DFT results

Q: What does CAM-B3LYP give for CsLu7Se11 in Cmce (geometry from r2SCAN plus rVV10 nonlocal correlation)?
A: The computed least direct gap is 5.04 eV.

Q: What does HSE give for PbSnP4N8 in R3m?
A: The computed least direct gap is 3.78 eV and the computed band gap with spin-orbit coupling is 3.47 eV.

Q: What does HSE give for LuAuS2 in P63/mmc?
A: The computed least direct gap is 2.77 eV, the computed band gap with spin-orbit coupling is 2.31 eV and the computed least direct gap with spin-orbit coupling is 2.61 eV.

Q: What does HSE give for LaCuSnSe2S in Cmcm?
A: The computed least direct gap is 1.97 eV, the computed band gap with spin-orbit coupling is 1.78 eV and the computed least direct gap with spin-orbit coupling is 1.94 eV.

Task: estimate the HSE result for Ba3GaSb3 in Cmce.
Answer: computed least direct gap 0.66 eV, computed band gap with spin-orbit coupling 0.46 eV and computed least direct gap with spin-orbit coupling 0.46 eV

Task: estimate the r²SCAN result for Ti2MoN4 in P63/mmc.
Answer: computed least direct gap 1.58 eV

Q: What does HSE give for SrCuSF in P4/nmm?
A: The computed least direct gap is 2.88 eV and the computed band gap with spin-orbit coupling is 2.87 eV.
Experiment gives it a band gap of 3.1 eV.

Q: What does HSE give for Fe2SnBr8 in C2/m?
A: The computed least direct gap is 1.91 eV and the computed band gap with spin-orbit coupling is 1.90 eV.

Task: estimate the HSE result for Ba2Bi2O7 in Imma.
Answer: computed least direct gap 1.75 eV and computed band gap with spin-orbit coupling 1.51 eV

Q: What does HSE give for Cs2ScInBr6 in R-3?
A: The computed least direct gap is 3.14 eV and the computed band gap with spin-orbit coupling is 3.12 eV.

Task: estimate the HSE result for K3Ta2AsS11 in Cc.
Answer: computed least direct gap 2.86 eV, computed band gap with spin-orbit coupling 2.76 eV and computed least direct gap with spin-orbit coupling 2.83 eV
Measurements on it find an optical gap of 2.21 eV (powder, electronic absorption spectroscopy).

Task: estimate the HSE result for Ag2InGaO4 in P-3m1.
Answer: computed least direct gap 2.76 eV, computed band gap with spin-orbit coupling 1.75 eV, density 7.19 g/cm³ and energy above competing phases 48 meV/atom

Q: What does HSE give for Ca3P4O13 in C2/c?
A: The computed least direct gap is 7.26 eV and the computed band gap with spin-orbit coupling is 7.23 eV.

Task: estimate the HSE result for Eu2OsH6 in Fm-3m.
Answer: computed least direct gap 2.13 eV

Q: What does HSE give for Th3AsN3 in R-3?
A: The computed least direct gap is 1.09 eV, the computed band gap with spin-orbit coupling is 1.00 eV and the computed least direct gap with spin-orbit coupling is 1.06 eV.

Q: What does HSE give for Sr2Hf7O16 in R-3?
A: The computed least direct gap is 6.36 eV, the computed band gap with spin-orbit coupling is 6.15 eV, the density is 8.92 g/cm³ and the energy above competing phases is -1 meV/atom.

Task: estimate the HSE result for C3H9NOSi in P21/c.
Answer: computed least direct gap 5.86 eV and computed band gap with spin-orbit coupling 5.83 eV

Q: What does HSE give for C9H8S3 in P212121?
A: The computed least direct gap is 3.33 eV and the computed band gap with spin-orbit coupling is 3.32 eV.

Q: What does HSE give for Cs3UBr2Cl6 in C2/m?
A: The computed least direct gap is 2.04 eV.

Q: What does HSE give for C5H6N2 in P212121?
A: The computed least direct gap is 4.61 eV and the computed band gap with spin-orbit coupling is 4.60 eV.

Q: What does HSE give for NiHfBr6 in P-31c?
A: The computed least direct gap is 3.72 eV and the computed band gap with spin-orbit coupling is 3.58 eV.

Q: What does r²SCAN give for orthorhombic MoO3?
A: The computed least direct gap is 3.26 eV.
When MoO3 (orthorhombic alpha-MoO3, Pnma) is measured, the smallest direct gap is 3.2 eV (nanostructure, diffuse reflectance spectroscopy).

Task: estimate the HSE result for S4O11 in P1.
Answer: computed least direct gap 4.47 eV

Q: What does r²SCAN+U give for Rb4PuO5 in I4?
A: The computed least direct gap is 1.70 eV and the computed band gap with spin-orbit coupling is 1.69 eV.